We ran GGA-PBE on KLuAg8Sb4 (space group C2/m) (at 6 GPa) and found that its theoretical E_g is 0.0 eV.
Experimentally, AgInS2 (Pna21) has a band gap of 1.98 eV (300 K, polarized electroreflectance). When AgInS2 (space group Pna21) is calculated with HSE06 hybrid DFT, the theoretical E_g is 1.6 eV.